DFT results

Measurements on LiNiO2 (R-3m) find a band gap of 0.4 eV (powder). PBEsol+DMFT at 600 K, paramagnetic gives lithium nickel dioxide [P2₁/c, #14] (double counting: following, kelvin: 600) a PM-phase electronic gap within DMFT of 0.3 eV, a maximum persistent local magnetic moment along one axis in the paramagnetic state (DMFT) of 1.0 μB and a largest equal-time local moment along one axis in DMFT of 1.36 μB.
PBEsol+DMFT at 600 K, paramagnetic gives MgFeO2 [C2/m] (double counting: following, kelvin: 600) a PM-phase electronic gap within DMFT of 3.1 eV, a maximum persistent local magnetic moment along one axis in the paramagnetic state (DMFT) of 3.9 μB and a largest equal-time local moment along one axis in DMFT of 3.88 μB.
PBEsol+DMFT at 600 K, paramagnetic gives La₂Mn₂O₅ [Ima2, #46] (double counting: following, kelvin: 600) a PM-phase electronic gap within DMFT of 1.9 eV, a maximum persistent local magnetic moment along one axis in the paramagnetic state (DMFT) of 4.8 μB and a largest equal-time local moment along one axis in DMFT of 4.80 μB.
PBEsol+DMFT at 600 K, paramagnetic gives FeThS3 [Cmcm] (double counting: following, kelvin: 600) a PM-phase electronic gap within DMFT of 1.1 eV, a maximum persistent local magnetic moment along one axis in the paramagnetic state (DMFT) of 3.7 μB and a largest equal-time local moment along one axis in DMFT of 3.80 μB.
PBEsol+DMFT at 600 K, paramagnetic predicts that AlCrLa₂O₆ [R3̄, #148] (double counting: following, kelvin: 600) has a PM-phase electronic gap within DMFT of 3.1 eV, a maximum persistent local magnetic moment along one axis in the paramagnetic state (DMFT) of 2.9 μB and a largest equal-time local moment along one axis in DMFT of 3.03 μB.
PBEsol+DMFT at 600 K, paramagnetic gives CoNa₂Te₂ [Ibam, #72] (double counting: following, kelvin: 600) a PM-phase electronic gap within DMFT of 1.7 eV, a maximum persistent local magnetic moment along one axis in the paramagnetic state (DMFT) of 2.8 μB and a largest equal-time local moment along one axis in DMFT of 2.84 μB.
PBEsol+DMFT at 600 K, paramagnetic predicts that Ni₂O₅Sr₃ [Immm, #71] (double counting: following, kelvin: 600) has a PM-phase electronic gap within DMFT of 0.7 eV, a maximum persistent local magnetic moment along one axis in the paramagnetic state (DMFT) of 1.8 μB and a largest equal-time local moment along one axis in DMFT of 1.85 μB.
PBEsol+DMFT at 600 K, paramagnetic gives GaMnO₆Sc₂ [P6̄m2, #187] (double counting: following, kelvin: 600) a PM-phase electronic gap within DMFT of 1.0 eV, a maximum persistent local magnetic moment along one axis in the paramagnetic state (DMFT) of 3.8 μB and a largest equal-time local moment along one axis in DMFT of 3.92 μB.